Simulation summary

formula; space group; case; theory; remark; average volume per atom [Å³ per atom]; experimental value
orthorhombic RhTa; Pmma; -; PBEsol; -; 15; -
triclinic GaC3H7S2; P-1; -; r2SCAN+rVV10; -; 11; volume 11.56 Å³/atom (180 K, diffraction)
tetragonal MnPd12Y3; P4/mmm; -; r2SCAN; -; 17; -
rhombohedral Cd2HgS2Se; R3m; -; PBEsol; -; 26; -
rhombohedral BiCo2MgO6; R3; at 16 GPa; r2SCAN; -; 9; -
cubic Ru3W; Pm-3m; -; r2SCAN; -; 14; -
La5RhIn2; Pbam; -; r2SCAN+rVV10; -; 32; -
Cd6TeSe5; P1; -; PBEsol; -; 26; -
rhombohedral O6PbRb2Se2; R-3m; -; r2SCAN; -; 19; -
monoclinic AlLiRa2S4; P21/m; -; r2SCAN+rVV10; -; 26; -
rhombohedral AlGa2In2Sb5; R3m; -; PET-MAD-S 1.6 (machine-learned potential); -; 31; -
hexagonal BaN2Th; P63/mmc; -; r2SCAN; -; 20; -
YCu2In3; P6/mmm; -; r2SCAN; -; 20; -
triclinic AlGaSeTe3Zn; P1; -; r2SCAN; -; 29; -
BeHgCd2S4; R3m; -; r2SCAN-L; -; 23; -
MgRhF6; P312; -; r2SCAN; -; 12; -
tetragonal AlB2InN4; I-42m; -; LDA; -; 9; -
hexagonal B4Co6GdLa; P6/mmm; -; MACE-MPA-0 (machine-learned potential); -; 11; -
tetragonal ordered Cs2Se0.5Te0.5; P4/mmm; -; LDA; -; 49; -
CdIn2SnAs3P; P1; -; r2SCAN; -; 28; -
PtTi4Te8; P-3m1; -; r2SCAN; -; 26; -
tetragonal LaNRh2Si2; I4/mmm; -; r2SCAN; -; 16; -
CrFeCoGe; F-43m; -; PBEsol; doubtful; 11; -
monoclinic C6H5BF2O2; P21/c; -; r2SCAN+rVV10; -; 10; volume 10.10 Å³/atom (100 K, diffraction)